At the DFT-PBE level, zinc-blende AlP (F4̄3m) (under an applied pressure of 1.5 GPa) shows a theoretical VBM–CBM gap of 1.57 eV. Experiment gives AlP (F-43m) at ambient pressure a band gap of 2.45 eV (300 K, indirect).
According to hybrid DFT (HSE06), elpasolite Cs₂LiYBr₆ has a theoretical VBM–CBM gap of 5.28 eV. In experiments on it, the band gap is 5.7 eV.
According to DFT-PBE, RbZnVO₄ (P6₃) has a theoretical VBM–CBM gap of 3.68 eV.
According to hybrid DFT (HSE06), ordered Cd₀.₅Zn₀.₅Se₂C₂N₂ (I4̄) has a theoretical VBM–CBM gap of 4.19 eV.
According to hybrid DFT (HSE06), LiCuCO₃ (Cmcm) has a theoretical VBM–CBM gap of 2.71 eV.
At the hybrid DFT (HSE06) level, Li₃BrF₆ (Cm) shows a theoretical VBM–CBM gap of 5.30 eV.
According to DFT-PBE, a (112̄0) slab of CoPt (~8 Å thick ({110} of the parent cubic lattice), outermost Co replaced by Ni) has a theoretical VBM–CBM gap of 0.00 eV.
According to hybrid DFT (HSE06), NiGeSe (P2₁/c) has a theoretical VBM–CBM gap of 0.00 eV.
According to r²SCAN+rVV10, La₅Ni₆Si₆ (I4/mmm) has a theoretical VBM–CBM gap of 0.00 eV.
At the DD-r²SCANH with spin-orbit coupling level, K₂CaSiTe₄ (I4̄2m) shows a theoretical VBM–CBM gap of 2.39 eV.
At the DFT-PBE level, 2H-AgAlO₂ shows a theoretical VBM–CBM gap of 1.44 eV. Experimentally, AgAlO2 (Pna21) has a band gap of 2.95 eV (powder).
According to hybrid DFT (HSE06), Ca2ThI6 (P3m1) has a theoretical VBM–CBM gap of 0.00 eV.
According to r²SCAN+rVV10, Mn₂PN₃ (P3₁) has a theoretical VBM–CBM gap of 1.67 eV.
According to r²SCAN+rVV10, Li₂TcBr₆ (P3̄1m) has a theoretical VBM–CBM gap of 1.31 eV.
According to DFT (r2SCAN), YIrP (I41md) has a theoretical VBM–CBM gap of 0.00 eV.
At the DFT (r2SCAN) level, delta′-LiAl₃ shows a theoretical VBM–CBM gap of 0.00 eV.
According to DFT-PBEsol, zinc-blende SiGe (F-43m) (-1.6% biaxial strain in the (001) plane) has a theoretical VBM–CBM gap of 0.28 eV. When Si0.5Ge0.5 (alloy, amorphous) is measured, the optical gap is 1.43 eV (film, hydrogenated a-Si,Ge:H, about 50 at.% Ge, magnetron sputtered, Tauc plot).
At the DFT-PBEsol level, CsP₂ (P2₁/m) shows a theoretical VBM–CBM gap of 0.00 eV.
According to vdW-DF-C09, CsLaS₂ (R3̄m) has a theoretical VBM–CBM gap of 2.31 eV.
According to DFT-PBE, LiPt3B (P-62m) has a theoretical VBM–CBM gap of 0.00 eV.
According to DFT-PBE, rock-salt PbSe (Fm-3m) (+2.25% biaxial strain in the (001) plane) has a theoretical VBM–CBM gap of 0.42 eV. In the lab, unstrained PbSe (Fm-3m) shows a band gap of 0.28 eV (300 K).
According to r²SCAN+rVV10, Li₂ThP₂ (P3̄m1) has a theoretical VBM–CBM gap of 1.51 eV.
According to DFT (r2SCAN), Na₂SrGeO₄ (Cmc2₁) has a theoretical VBM–CBM gap of 3.95 eV.
At the GW (G0W0@PBE) level, 2H-SnS₂ (sheared by +5.4% between the [11̄00] and [0001] axes) shows a theoretical VBM–CBM gap of 1.92 eV. Measurements on SnS2 (P-3m1) find a band gap of 2.28 eV (single crystal, p-type, halogen-free vapor transport, 5% excess sulfur).